First-principles data

At the r2SCAN meta-GGA level, hexagonal Ti5Si3O [P6_3/mcm] shows a bulk modulus of 173 GPa.
At the PET-OMat-S (machine-learned potential) level, rhombohedral La2NiAg [R3m] shows a bulk modulus of 44 GPa.
According to HSE06 hybrid DFT, tetragonal La3NiN3 [P4/mmm] has a bulk modulus of 127 GPa.
According to HSE06 hybrid DFT, hexagonal NbFeIr6 [P-6m2] (remark: not the ground state) has a bulk modulus of 334 GPa.
According to PET-OMat-S (machine-learned potential), tetragonal Ti3Ag4 [I4/mmm] has a bulk modulus of 109 GPa.
According to r2SCAN meta-GGA, hexagonal Ti4SnON2 [P-6m2] has a bulk modulus of 191 GPa.
According to r2SCAN+rVV10, orthorhombic LiGaSe2 [Pna2_1] has a bulk modulus of 41 GPa.
At the r2SCAN meta-GGA level, half-Heusler LiGaSi shows a bulk modulus of 66 GPa.
At the r2SCAN meta-GGA level, cubic MgCoNiGa [F-43m] shows a bulk modulus of 127 GPa.
According to r2SCAN meta-GGA, orthorhombic Zn2TiO4 [Imma] has a bulk modulus of 177 GPa. In the lab, Zn2TiO4 (alloy, Fd-3m) shows a bulk modulus of 162 GPa (synchrotron XRD in a diamond-anvil cell).
According to SevenNet-0 (machine-learned potential), tetragonal Zr6WPd [I4/mmm] (constrained to the Nb6WPd lattice) has a bulk modulus of 214 GPa.
At the r2SCAN meta-GGA level, orthorhombic UMoC2 [Pnma] shows a bulk modulus of 246 GPa.